Calculated properties

formula  space group  case  experimental value  method  remark  result
c-BN  -  n-type conduction  -  HSE06 + SOC  -  highest power factor over relaxation time (300 K) 9.0 ×10¹⁰ W/(m K² s); highest power factor over relaxation time (600 K) 25 ×10¹⁰ W/(m K² s); highest power factor over relaxation time (900 K) 46 ×10¹⁰ W/(m K² s)
Ag1 Au5 Pt2  I4/mmm  -  -  r2SCAN+rVV10  doubtful: it includes the strain energy of another functional's geometry  energy of formation 0.0 eV per atom
Gd7 Pt3  P63mc  -  -  r2SCAN  -  net moment 5.5 μB per atom
Hf1 Ni1 Si2  Immm  -  -  r2SCAN  -  colour CIELAB (L*) 76; colour CIELAB (a*) -4; colour CIELAB (b*) 5; colour CIELAB (C*) 6
Co2 Mg3 Sc2  C2/m  using the Mg3Y2Co2 cell parameters  -  PBEsol  -  density of states within about 0.2 eV of the Fermi level 0.708 states/eV per atom
beta-CrAsO4  -  -  -  r2SCAN  -  shear modulus 65 GPa; Young's modulus 163 GPa
amorphous Al2SiO5  -  In_Al  -  HSE06  this method failed its lab check; a learned potential made the glass; HSE06 spreads holes too much in silica  standard deviation over sites of the transition level above valence band (0/-1) 0.67 eV; standard deviation over sites of the transition level above valence band (-1/-2) 0.50 eV; standard deviation over sites of the transition level above valence band (0/-2) 0.49 eV
Cs1 Ga3 Ir4  P4/mmm  -  -  r2SCAN+rVV10  -  volume 21 Å³ per atom
Fr2CrAs2  Ibam  -  -  r2SCAN+rVV10  -  sizes of spin moments (with spin-orbit coupling, Cr) 2.66 μB; sizes of spin moments (with spin-orbit coupling, As) 0.23 μB; net spin moment (with spin-orbit coupling) 2.01 μB per formula unit
Cs1 Rh1 S3 U1  Cmcm  -  -  r2SCAN+rVV10  -  energy of formation -1.4 eV per atom
Br2 Hf1 I4 In2  C2/m  under biaxial strain of -1.5% in the (100) plane  -  BEEF-vdW  -  calculated band gap 2.0 eV
Ag6SnSO8  I41/amd  -  -  PBEsol  -  energy of formation -0.7 eV per atom
Hf1 P2  Pnma  -  -  HSE06 + SOC  -  undoped Seebeck coefficient with scattering by density of states (300 K) -7 μV/K; undoped Seebeck coefficient with scattering by density of states (600 K) -4 μV/K; undoped Seebeck coefficient with scattering by density of states (900 K) 5 μV/K
Co2Fe2PtNi3  I4mm  -  -  WC  doubtful: it includes the strain energy of another functional's geometry  energy of formation -0.1 eV per atom
Br2 O1 Ru1  Immm  -  -  HSE06  -  calculated band gap 1.7 eV
N5 Ta3 V1 Zr1  P3m1  -  -  MACE-MPA-0 (machine-learned potential)  -  elastic constant C44 25.53 GPa; Poisson's ratio (Hill average) 0.368; longitudinal speed of sound in a polycrystal 6.086 km/s; transverse speed of sound in a polycrystal 2.780 km/s; elastic Debye temperature 421.8 K
Ag4SiO4(110) [P42/n]/Si2N2O(110) [Cmc21] interface  -  -  -  r2SCAN+rVV10 with HSE06 band edges  -  valence offset (film less substrate) 1.26 eV; conduction offset (film less substrate) -3.60 eV
Co3 Mn5  P4/mmm  -  -  r2SCAN  -  largest atomic moment 3.39 μB; magnetisation 0.49 T; size of the spin polarisation at Fermi level 68 %; lead of parallel spins over the best other order -138 meV per magnetic atom
C3 Cr4 Nb2  Pnma  -  -  r2SCAN  -  net moment 0.0 μB per atom
MnMo2S4  C2/m  -  -  r2SCAN  -  net moment 0.0 μB per atom
Al1 S5 Sc1 Sr2  Cmc21  n-type conduction  -  HSE06 + SOC  -  Seebeck coefficient at 900 K (doping 1e+18 per cm³) -595 μV/K; Seebeck coefficient at 900 K (doping 1e+19 per cm³) -398 μV/K; Seebeck coefficient at 900 K (doping 1e+20 per cm³) -206 μV/K; Seebeck coefficient at 900 K (doping 1e+21 per cm³) -47 μV/K
ordered Zr0.5Ti0.5PdSn  Pm  119Sn nuclear gamma resonance (NGR) spectrum  -  r2SCAN  -  mean isomer shift against CaSnO3 or SnO2 1.56 mm/s
Sb2O3  P212121  -  Sb2O3 (Fd-3m): volume 17.17 Å³/atom (diffraction)  HSE06+D3  -  volume 16 Å³ per atom
C2 Mg1 N2 S2  C2/m  -  -  r2SCAN  -  shear modulus 10 GPa; Young's modulus 25 GPa
Br1 H1 Mn1 O1  C2/m  -  -  r2SCAN + SOC  -  magnetic anisotropy constant 0.058 MJ/m³; magnetic anisotropy energy 0.022 meV per magnetic atom
Er1 P1  Fm-3m  (110)-oriented surface, terminated by a half layer of Er1 P1 over Er1 P1  -  r2SCAN  -  outer atoms move out from slab middle (Er) -0.24 Å; outer atoms move out from slab middle (P) -0.03 Å
Ti1 W7  P4/mmm  -  -  r2SCAN  -  elastic constant (C11) 464 GPa; elastic constant (C12) 222 GPa; elastic constant (C13) 189 GPa; elastic constant (C33) 495 GPa; elastic constant (C44) 123 GPa; elastic constant (C66) 151 GPa
MnP2O6  C2/c  (100) surface, ending in O over O and O and, on the other side, ending in O over P  -  r2SCAN+U  -  mean surface energy 0.73 J/m²; empty surface states below conduction bottom 0.75 eV; mean tensile surface stress averaged over directions 1.5 N/m
Cs1 Cu3 Se3  P63/mcm  -  -  r2SCAN+rVV10  -  density 3.79 g/cm³; energy above competing phases 233 meV/atom; cohesive energy 3.36 eV/atom; states at Fermi level 0.67 per eV per atom
Au2 Ta1  P6/mmm  -  -  PBEsol+SOC  -  elastic constant C13 116.3 GPa; elastic constant C33 422.9 GPa; elastic constant C44 42.86 GPa; Poisson's ratio (Hill average) 0.351; longitudinal speed of sound in a polycrystal 4.092 km/s; transverse speed of sound in a polycrystal 1.959 km/s
PbS  Pnma  -  -  HSE06 with spin-orbit coupling  -  excess of the least direct gap over the band gap by HSE06 with spin-orbit coupling 0.00 eV; narrowing of HSE06's band gap by spin-orbit coupling 0.37 eV
Pt1 Sc2 Si2  P4/mbm  -  -  r2SCAN  -  nearest neighbours (Si–Si) 2.40 Å; nearest neighbours (Pt–Si) 2.45 Å; nearest neighbours (Sc–Si) 2.73 Å